Computed values

Crystal, Space group, System, Method, Remark, ω_max(Γ) [cm^-1], experiment
CdBe2Se3, Fdd2, -, DFT-r2SCAN, without LO-TO splitting, 531, -
CdAl2SeTe3, P1, -, DFT-r2SCAN, without LO-TO splitting, 347, -
CrPTe, P213, -, DFT-r2SCAN, without LO-TO splitting, 333, -
Mg2In2Se5, P-3m1, -, r²SCAN+rVV10, without LO-TO splitting, 303, -
YRhSi, Pnma, -, DFT-r2SCAN, without LO-TO splitting, 335, -
CuAlCr4S8, F-43m, -, DFT-r2SCAN, without LO-TO splitting, 428, -
BeCdGeS3O, P1, -2% isotropic strain within the (010) plane, DFT-r2SCAN, without LO-TO splitting, 824, -
Pb2ZrNbO6, R3m, -, DFT-r2SCAN, without LO-TO splitting, 752, -
BaCuSnSe3, P21/m, -, r²SCAN+rVV10, has imaginary modes; without LO-TO splitting, 194, -
K2MnBr4, I4/mmm, -, DFT-PBEsol, not the ground state; without LO-TO splitting, 168, -
wurtzite aluminum arsenide, P63mc, +2% axial strain along [0001] at fixed cross-section, DFT-PBEsol, without LO-TO splitting, 346, "unstrained AlAs (zinc blende, F-43m): highest zone-centre phonon = 363 cm⁻¹ (Raman)"
Al2BiSbTe4, P2/m, -, DFT (LDA), without LO-TO splitting, 247, -